DFT results

ThCr2Si2-type YIr$_2$Si$_2$ by PBEsol -> crystallographic density D$_x$ 10.89 g cm⁻³, average distance from each atom to its closest neighbor 2.530 angstrom, unit-cell parameter a 4.037 angstrom, lattice constant c 9.909 angstrom, avg. NN distance at the Ir site (4 neighbors) 2.388 angstrom [experimental value: a = 4.048 Å (ThCr2Si2-type (low-temperature polymorph), 300 K, powder XRD)]
YAgSe$_2$ [No. 164] by HSE06 -> calculated VBM–CBM gap 1.9 eV
RbFeBr3 [Ibam] by r2SCAN -> crystallographic density D$_x$ 4.37 g cm⁻³, E$_{coh}$ per atom 3.11 eV/atom
Nd$_4$Ti$_3$O$_{12}$ [No. 148] by PBEsol -> cell volume per atom 12 Å^3/atom
TlIrOCl$_4$ [No. 12] by vdW-DF3-opt2 -> crystallographic density D$_x$ 6.03 g cm⁻³, decomposition energy (negative if stable) 14 meV atom⁻¹, density of states at the Fermi level 0.44 per eV per atom
BN [No. 187] by HSE06 -> calculated lowest direct bandgap 5.98 eV, crystallographic density D$_x$ 1.70 g cm⁻³, decomposition energy (negative if stable) -1207 meV atom⁻¹ [experimental value: BN (hexagonal (h-BN), P63/mmc): smallest direct gap 6.4 eV (film, 300 K, photocurrent spectroscopy); BN (phase not stated): density 2.2 g/cm³ (293 K)]
2H-SiC [No. 186], ε$_{biax}$ = +2% in the (0001) plane by PBEsol on HSE06 bands+SOC -> isotropically averaged electron mobility μ$_e$ at room temperature 1339 cm2/V·s, average electron mobility in the strained plane at room temperature 1098 cm2/V·s, μ$_n$ (300 K, normal to strain plane) 1821 cm2/V·s [experimental value: unstrained SiC (phase not stated): electron mobility 1000 cm²/(V s)]
hexagonal diamond Si [No. 194] by r2SCAN -> cell volume per atom 20 Å^3/atom [experimental value: Si (Fd-3m): volume 20.02 Å³/atom (diffraction)]
Ni$_3$Si$_7$P$_{10}$ [No. 1], NM calculation by r2SCAN -> crystallographic density D$_x$ 3.29 g cm⁻³, E$_{coh}$ per atom 4.32 eV/atom, density of states at the Fermi level 0.204 per eV per atom
CdSe [No. 194] by PBE (remark: doubtful) -> electronic DOS in a window of about ±0.2 eV centered on the Fermi energy 0.020 states/eV per atom
alpha-ZnP$_2$O$_6$ [No. 15] by r2SCAN+rVV10 -> crystallographic density D$_x$ 3.68 g cm⁻³, decomposition energy (negative if stable) -42 meV atom⁻¹, E$_{coh}$ per atom 5.14 eV/atom [experimental value: ZnP2O6 (amorphous): density 2.88 g/cm³ (melt-quenched glass)]
θ-Al2O3 [C2/m] by HSE06 -> calculated lowest direct bandgap 6.88 eV [experimental value: Al2O3 (α, R-3c): band gap 8.8 eV (direct)]
rutile-type OsO$_2$ by PBEsol -> relative temperature coefficient of the electron-phonon resistivity, d(ln ρ)/dT, at room temperature 0.52 % per K
NaNbN$_2$ [No. 166] by r2SCAN -> cell volume per atom 12 Å^3/atom
KSrVS$_4$ [No. 4] by PBE -> net spin moment 0.0 μB/atom
Ti$_3$Tc [No. 225], NM calculation by r2SCAN -> modulus of rigidity (G) 18 GPa, elastic modulus 52 GPa
chalcopyrite CuGaTe$_2$, temperature: 300, doping: 20 by r2SCAN's bands with HSE06's correction to the gap (with spin-orbit coupling) -> calculated band gap (+) or band overlap (−) with spin–orbit coupling 1.20 eV
CaFeO$_3$ [No. 167] by r2SCAN -> crystallographic density D$_x$ 4.54 g cm⁻³, decomposition energy (negative if stable) 7 meV atom⁻¹, E$_{coh}$ per atom 5.32 eV/atom, density of states at the Fermi level 0.18 per eV per atom
NaSb$_4$F$_{13}$ [No. 1] by HSE06 -> calculated lowest direct bandgap 5.96 eV
SrAs2O6 [P-31m] by PET-OMAD-S (machine-learned potential) -> C44 43.81 GPa, Poisson's ratio (Voigt–Reuss–Hill average) 0.283, longitudinal wave speed c$_L$ in a polycrystal 6.272 km s⁻¹, speed of sound (shear waves, polycrystal) 3.448 km s⁻¹, θ$_D$ from the mean sound velocity 490.2 K
ZnPt [P-6m2], on the lattice of LiPt by PBEsol -> average distance from each atom to its closest neighbor 2.621 angstrom, avg. NN distance at the Zn site (12 neighbors) 2.672 angstrom
orthorhombic Sb$_2$S$_3$ by HSE06 -> calculated lowest direct bandgap 2.04 eV [experimental value: smallest direct gap 1.72 eV (single crystal, direct, optical absorption)]
LuPtP [No. 187] by r2SCAN, from the optical spectrum -> intraband plasma frequency 4.63 eV
delta-TiH$_2$ by PBE -> cell volume per atom 7 Å^3/atom [experimental value: volume 7.25 Å³/atom (diffraction)]